Calculated properties

formula; symmetry; system; functional; remark; result; experiment
tetragonal La2BC2; I4/mmm; -; r²SCAN; -; ρλ product along the least favorable axis 26.1 ×10⁻¹⁶ Ω m²; -
crystalline CuRu/a-ZrO2, with 4.5 O/nm² at the interface; -; -; r²SCAN; "a learned potential made the glass; this method failed its lab check"; effective metal work function 5.026 eV; -
L12 ThRh3 (100) on top of CsCl-type TlCl (110); -; -; r2SCAN+rVV10; this method failed a lab check: work of separation; work of separation W_sep 1.17 J m-2; -
triclinic As2TeSeCl2; P-1; -; r2SCAN+D3(BJ); -; "direction-averaged hole mass mh (harmonic mean) 0.777 mₑ; Voigt–Reuss–Hill shear modulus 7.38 GPa; isotropic Young's modulus in the Voigt–Reuss–Hill (VRH) scheme 19.42 GPa; maximum zone-centre vibrational frequency of the computational cell 257.7 cm^-1; Poisson's ratio (Voigt–Reuss–Hill average) 0.316"; -
GaGeMoO6; P42nm; -; r2SCAN+U and HSE06; -; "high-frequency dielectric constant 5.14; ε_ionic 19.5; index of refraction 2.27; birefringence δ 0.164; reflectance R (hν < Eg) 0.151; electronic dipole polarizability 12.6 Å³ per formula unit"; -
monoclinic SnCuMg2; P21/m; -; r²SCAN; -; "mean Bader charge on magnesium atoms 1.51 e; mean Bader charge on copper atoms -1.53 e; mean Bader charge on tin atoms -1.50 e"; -
orthorhombic Pt14PdFe; Amm2; -; r²SCAN; -; electronic density of states N(EF) with SO coupling 1.28 per eV per atom; -
monoclinic ordered Sn0.5Si0.5; P21; -; MACE-MPA-0 (machine-learned potential); -; enthalpy of mixing ΔH_mix with respect to pure P43212 silicon and P43212 tin 137.5 meV atom⁻¹; -
triclinic BaAl2P4O14; P-1; fluorine substituting for oxygen, Wyckoff 2i, at 0.23 0.64 0.98 in direct coordinates; r2SCAN with HSE06 band edges; -; "no-phonon line energy for electron trapping by the defect in charge state 0 3.78 eV; relaxation energy for electron capture in charge state 0 2.10 eV; average phonon energy for electron capture in charge state 0 84 meV; classical nonradiative multiphonon (NMP) barrier for electron capture in charge state 0 0.34 eV; photoluminescence peak energy for radiative recombination of a conduction-band electron with the defect in charge state 0 1.68 eV; full width at half maximum of the emission band at room temperature for electron capture at charge 0 1.03 eV"; -
tetragonal Al4Ta2Ca; I4/mmm; -; r²SCAN; -; avg. Im ε_inter for λ from 800 to 2500 nm 33; -
monoclinic UCaTl2Te4; P2/m; -; r2SCAN+rVV10; -; "Vzz at the Ca nucleus 0.44 ×10²¹ V/m²; EFG asymmetry parameter η at the Ca site 0.36; absolute value of the nuclear quadrupole coupling constant of calcium 0.431 MHz; frequency of the uppermost Ca NQR line 0.091 MHz"; -
triclinic C10H12CdN4O4; P-1; oxygen vacancy, Wyckoff 2i, at 0.13 0.29 0.89 in direct coordinates; HSE06; -; "(+2/0) transition level above the valence band 1.78 eV; (+2/0) transition level below the conduction band 3.15 eV; (0/−1) acceptor level above the valence band 4.38 eV; (0/−1) acceptor level below the conduction band 0.56 eV"; -
orthorhombic FeP4; C2221; -; r2SCAN shifted to the HSE06 gap; -; "calculated onset energy in excess of the band gap Eg 0.39 eV; energy at which direct absorption first reaches 10 per micrometre 2.62 eV; coefficient of direct absorption for 589 nm light 0.00 per μm; ideal solar conversion efficiency of a 0.5 micron thick PV cell without phonon-assisted absorption 14.2 %"; -
tetragonal BiSr4PO; I4mm; -; r2SCAN shifted to the HSE06 gap + spin-orbit coupling; -; "calculated onset energy in excess of the band gap Eg 0.10 eV; energy at which direct absorption first reaches 10 per micrometre 2.35 eV; coefficient of direct absorption for 589 nm light 7.7 per μm; ideal solar conversion efficiency of a 0.5 micron thick PV cell without phonon-assisted absorption 29.2 %"; -
orthorhombic InRuLa3; Cmcm; -; r²SCAN; -; formation energy per atom -0.42 eV atom⁻¹; -
6H-SiC (000-1) covered by VZn3; -; -; r2SCAN with HSE06 band edges; this method failed its lab check; "Schottky barrier to the conduction band 1.30 eV; Schottky barrier to the valence band 1.61 eV"; -
monoclinic Al3Au2Ca; C2/m; -; r²SCAN; -; formation energy per atom -0.61 eV atom⁻¹; -
V5GaC2; Immm; -; r²SCAN; -; net magnetic moment μ 0.00 μB/atom; -
non-crystalline SiSe (atomic ratio Si:Se = 6:94); -; -; r2SCAN+rVV10; "a learned potential made the glass; this method failed its lab check; its conductivities tend to be low"; "Allen-Feldman thermal conductivity at room temperature 0.134 W/(m K); 300 K thermal diffusivity 0.106 mm²/s"; -
monoclinic AlGaTe3; Cc; -; r2SCAN+rVV10; -; bulk elastic modulus 31 GPa; -
rhombohedral W5Nb2; R-3m; -; r²SCAN; -; "plasma frequency ωp 6.62 eV; rms electron group velocity at EF 8.38 ×10⁵ m/s; ρλ 9.84 ×10⁻¹⁶ Ω m²; ħω_p,min 6.28 eV; maximum Drude plasma frequency 6.79 eV; resistivity scaling figure of merit ρλ for the best axis 9.60 ×10⁻¹⁶ Ω m²"; -
tetragonal Co2ErB2; I4/mmm; -; r²SCAN; -; "rigidity modulus 121 GPa; Young's modulus 288 GPa"; -
trigonal EuF3; P-3m1; -; r²SCAN; -; mean atomic volume 15.5 Å3/atom; EuF3 (Pnma): volume = 12.74 Å³/atom (diffraction)
CaInF5; C2/c; Mg on In's site; DD-RSH-CAM; further charges may be stable; "(+1/0) donor level above the valence band 3.28 eV; (+1/0) donor level below the conduction band 8.43 eV; (0/−1) acceptor level above the valence band 4.67 eV; (0/−1) acceptor level below the conduction band 7.04 eV"; -